Compound	Symmetry	Case	Method	Remark	ε(0)	experiment
CaMgAgAlS4	I-4	-	r2SCAN+D3(BJ)	-	7.0	-
C3H8CaNO7P	P21	-	r2SCAN and r2SCAN+rVV10	-	5.5	-
CsPN2	Fd-3m	-	PBEsol	-	14.2	-
Ba3V2S7	P63	-	r2SCAN+rVV10 and PBEsol+U	-	13.0	-
Bi3SbTe6	P2_1/m	-	r2SCAN+rVV10	-	60.3	-
Ba(O2)3	C2/c	-	r2SCAN and HSE06	-	9.2	-
rock-salt CsF	Fm-3m	-	PBEsol	-	10.1	static permittivity = 8.08 (NaCl structure, 300 K, 500 Hz to 20 MHz)
CsRb2ReO4	I-4	-	PBEsol	-	9.2	-
Ba5Dy8Zn4O21	I4/m	-	r2SCAN	-	18.6	-
Ba4ZrSe6	R-3c	-	r2SCAN and r2SCAN+rVV10	-	17.0	-
KCoAu3(CN)6	P312	-	r2SCAN and HSE06	-	4.5	-
ZnMn3O10	P1	-	r2SCAN+U+rVV10 and HSE06	-	9.5	-
CuAlP2Se6	R3	-	r2SCAN and r2SCAN+rVV10	-	10.4	-
MgZn3O4	Pm	+1.5% uniaxial strain along [001]	PBEsol	doubtful	8.8	-
La6MoO12	R-3	biaxial ε∥ = +0.75%, (10-10) plane	r2SCAN	-	33.1	-
Ba2FeGe2O7	P-421m	-	r2SCAN+U and HSE06	-	9.3	-
Zr9VO20	P1	-	r2SCAN+U and HSE06	-	21.7	-
NaAg3ZrS4	P-43m	-	r2SCAN	-	6.8	-
γ-MnS	P6_3mc	-	r2SCAN+rVV10, with HSE06's ε∞	-	7.5	static permittivity = 8.2 (γ)
CsPbBr3	I4/mcm	biaxial ε∥ = -0.8%, (110) plane	r2SCAN	-	19.2	unstrained CsPbBr3 (Pnma): static permittivity = 20.5 (MHz dielectric measurement)
Sr4Nb2O9	P6_3/m	-	r2SCAN	-	17.6	-
CsIBr2	P6_3/mmc	-	PBEsol	-	5.5	-
Li3VO4·6H2O	R3	-	r2SCAN	-	5.9	-
double perovskite Pr2CoTiO6	-	-	r2SCAN+U and HSE06	-	23.9	-
GeO	Pmn2_1	-	r2SCAN and r2SCAN+rVV10	-	11.6	-
CoGeTeO6	P-31c	-	r2SCAN+U and HSE06	-	10.2	-
defect chalcopyrite CdGa2Se4	I-4	-	r2SCAN and r2SCAN+rVV10	-	9.8	static permittivity = 9.7 (in the basal plane)
ordered Hf0.5Zr0.5O2	Pmn2_1	uniaxially strained by +1.5% along [100]	r2SCAN	-	27.8	Hf0.5Zr0.5O2 (alloy, Pca21): static permittivity = 36 (10 nm film, 1 kHz, zero bias, oxygen-rich (10 s ozone dose), ferroelectric, small-signal capacitance)
K2AlF5	P4/mmm	-	r2SCAN	-	5.2	-
CuMoO4-III	P-1	-	PBEsol+U	-	17.1	-
Y3In5O12	Ia-3d	-	r2SCANh	-	16.3	-
Cu2MnSiTe4	I-42m	-	r2SCAN+rVV10 and PBEsol+U	-	13.0	-